crystal & space group & system & observed & functional & remark & result \\
\hline
Hf$_3$CrCo$_8$ & No. 160 & - & - & r2SCAN & - & Hf 5d projected DOS at the Fermi level (states/eV per Hf atom) 0.52; Cr 3d projected DOS at the Fermi level (states/eV per Cr atom) 0.48; Co 3d projected DOS at the Fermi level (states/eV per Co atom) 1.04 \\
KEuPSe4 & Pnma & - & - & r²SCAN+rVV10 & - & ΔE$_{hull}$ 18 meV atom⁻¹; cohesive energy per atom 3.68 eV atom⁻¹; ρ$_{calc}$ 4.45 g/cm³ \\
AgAl7 & P4/mmm & - & - & PBEsol & - & V/N 16 A^3/atom \\
Ti$_8$ON$_7$ & No. 225 & dilute Al dopant & - & r2SCAN & it replaces Ti; with a chemical potential of -1.0 eV for the replaced atom & solution energy relative to the elemental solute 0.55 eV \\
C$_{10}$H$_6$O$_4$N$_4$ & No. 69 & - & - & r²SCAN+rVV10 shifted to the HSE06 gap & - & direct absorption onset at α = 1 μm⁻¹ 2.99 eV; calculated onset–gap separation (E$_{onset}$ − E$_{gap}$) 0.04 eV; direct absorption onset at α = 10 μm⁻¹ 3.34 eV; α$_{dir}$(589 nm) 0.00 per μm; theoretical maximum power conversion efficiency of a 0.5 μm thick solar cell from direct absorption 4.6 % \\
amorphous Si55B45 oxynitride with 55% N & - & - & - & r²SCAN+rVV10 & a learned potential made the glass & phonon heat capacity C$_v$(100 K) in the harmonic approximation 0.215 J g⁻¹ K⁻¹; phonon heat capacity C$_v$(150 K) in the harmonic approximation 0.372 J g⁻¹ K⁻¹; phonon heat capacity C$_v$(200 K) in the harmonic approximation 0.518 J g⁻¹ K⁻¹; phonon heat capacity C$_v$(250 K) in the harmonic approximation 0.648 J g⁻¹ K⁻¹; phonon heat capacity C$_v$(300 K) in the harmonic approximation 0.761 J g⁻¹ K⁻¹; phonon heat capacity C$_v$(400 K) in the harmonic approximation 0.941 J g⁻¹ K⁻¹ \\
CaBi$_2$O$_5$ & No. 61 & - & - & r2SCAN & - & magnetic moment per atom 0.0 Bohr magnetons per atom \\
NbPtSSe3 & P3m1 & - & - & rVV10 & - & min. optical phonon freq. at Γ (imag. as negative) 27.01 cm-1 \\
La2Co14B & P42/mnm & - & - & r2SCAN & - & DOS at the Fermi level 0.82 per eV per atom \\
Li$_2$SrNb$_2$O$_7$ & No. 63 & - & - & r2SCAN & - & ΔE$_{hull}$ 6 meV atom⁻¹; cohesive energy per atom 6.06 eV atom⁻¹; ρ$_{calc}$ 4.71 g/cm³ \\
Pd2Pt5Al & Pbam & - & - & r2SCAN & - & N(E$_F$) including spin-orbit coupling 1.01 per eV per atom \\
La2CoAlO6 & R-3 & electrons & - & r²SCAN+U + spin-orbit coupling & - & maximum S²σ/τ at room temperature 14 ×10¹⁰ W/(m K² s); maximum S²σ/τ at 600 K 32 ×10¹⁰ W/(m K² s); maximum S²σ/τ at 900 K 44 ×10¹⁰ W/(m K² s) \\
Na$_2$CeSbSe$_4$ & No. 10 & - & - & r²SCAN+rVV10 & - & DOS effective mass m$_d$* of the conduction band 0.42 m0; 300 K effective density of conduction-band states N$_C$ 6.9e+18 cm⁻³; energy distance to the next-lowest conduction band with the same spin orientation 0.66 eV; absolute energy difference between the majority- and minority-spin conduction band edges 0.02 eV; m$_h$* (DOS) 16 m0; 300 K effective density of valence-band states N$_V$ 1.6e+21 cm⁻³ \\
ordered Hf$_{0.25}$Ti$_{0.75}$ & No. 63 & - & - & r2SCAN & metallic, and in good metals electrons carry most of the heat & κ$_e$ (Wiedemann–Franz, 300 K) 14 W/m·K; bulk modulus divided by modulus of rigidity 2.13; speed of longitudinal sound waves 5.07 km s⁻¹; shear wave velocity 2.72 km s⁻¹; mean sound speed 3.04 km s⁻¹; Debye temperature T$_D$ 341 K; κ$_{min}$ 0.83 W/m·K \\
tetragonal Li3US4 & I4/mmm & - & - & r2SCAN & - & number of 6d electrons per uranium atom in filled states 2.7; number of 5f electrons per uranium atom in filled states 2.9; centre of gravity of the occupied U 5f states with respect to the top of the valence band -0.88 eV; number of 3p electrons per sulfur atom in filled states 4.7; centre of gravity of the occupied S 3p states with respect to the top of the valence band -1.99 eV \\
In$_3$GaP$_3$As & No. 6 & at 4 GPa & - & HSE06 & - & calculated minimum direct energy gap 1.505 eV \\
rhombohedral PtTe(0001) deposited on trigonal Ta$_2$C(0001) & - & - & - & r²SCAN+rVV10 & - & ideal work of separation 2.36 J/m2; shortest film–substrate distance 2.68 Å; ΔΦ (PtTe relative to Ta$_2$C) -0.19 eV \\
BaMg$_4$Ge$_3$ & No. 123 & p-type transport & - & HSE06 + spin-orbit coupling & - & maximum S²σ/τ at room temperature 16 ×10¹⁰ W/(m K² s); maximum S²σ/τ at 600 K 50 ×10¹⁰ W/(m K² s); maximum S²σ/τ at 900 K 74 ×10¹⁰ W/(m K² s) \\
aluminum tetraoxycarbide (Al$_4$CO$_4$) & No. 36 & p-type transport & - & r²SCAN + spin-orbit coupling & The holes are so heavy that they may hop rather than move in bands, which the calculation assumes & thermopower at 600 K for a doping level of 1e+18 cm⁻³ 856 μV K⁻¹; thermopower at 600 K for a doping level of 1e+19 cm⁻³ 658 μV K⁻¹; thermopower at 600 K for a doping level of 1e+20 cm⁻³ 460 μV K⁻¹; thermopower at 600 K for a doping level of 1e+21 cm⁻³ 260 μV K⁻¹ \\
CuIn$_3$P$_2$S$_2$ & No. 115 & - & - & HSE06 + spin-orbit coupling & - & relaxation-time-normalized electrical conductivity of the undoped crystal at 600 K 0.00029 ×10¹⁸ per Ω m s; relaxation-time-normalized electrical conductivity of the undoped crystal at 900 K 0.015 ×10¹⁸ per Ω m s \\
PdPt$_5$B$_2$ & No. 71 & - & - & r2SCAN & - & V/N 14 A^3/atom \\
TmAuGe & No. 186 & - & - & r2SCAN & - & DOS at the Fermi level 0.099 per eV per atom \\
YCu$_2$Te$_3$ & No. 12 & - & - & HSE06 & - & calculated electronic band gap 0.0 eV \\
Pt$_9$Zn$_2$Sn & No. 123 & - & - & r2SCAN & - & K$_0$ 230 GPa \\
SrGa$_2$S$_2$Se$_2$ & No. 66 & - & - & r2SCAN & - & lattice parameter a 6.169 Å; cell parameter along the b axis 10.74 Å; lattice parameter c 10.81 Å; ρ$_{calc}$ 4.163 g/cm³; mean NN distance 2.448 Å \\
LaCe$_2$GeN$_5$ & No. 140 & - & - & r2SCAN & - & ΔE$_{hull}$ 0.0 meV atom⁻¹; cohesive energy per atom 5.72 eV atom⁻¹; ρ$_{calc}$ 7.44 g/cm³ \\
strontium hafnate (SrHfO$_3$) & No. 62 & on the r2SCAN structure & SrHfO3 (Pnma): band gap 6.1 eV (film, spectroscopic ellipsometry) & r²SCANh & - & calculated lowest direct bandgap 5.66 eV \\
ordered ZnTe$_{0.5}$Se$_{0.5}$ & No. 115 & F on the Te site (FTe) & - & HSE06 & - & transition level (+1/-1) above E$_v$ 1.39 eV; transition level (+1/-1) below E$_c$ 0.60 eV \\
K$_4$Hf$_5$O$_{12}$ & No. 164 & - & - & r²SCAN+rVV10 & - & formation energy -3.3 eV atom⁻¹ \\
Mg$_3$Sc$_4$Ti & No. 123 & - & - & PBEsol & - & average DOS within approximately ±0.2 eV of the Fermi level 1.153 states/eV per atom; arithmetic mean of the Voigt and Reuss shear moduli 32.47 GPa; polycrystalline Young's modulus (Hill) 81.45 GPa; elastic stiffness c11 103.8 GPa; elastic stiffness c12 16.33 GPa; elastic stiffness c13 45.60 GPa \\
Eu$_2$CrO$_3$ & No. 71 & - & - & r²SCAN+U & - & mean Bader atomic volume of europium 16.9 Å^3; mean Bader atomic volume of chromium 12.9 Å^3; mean Bader atomic volume of oxygen 12.8 Å^3 \\
KLiO & No. 62 & - & - & r2SCAN & - & m$_e$* 0.49 m0 \\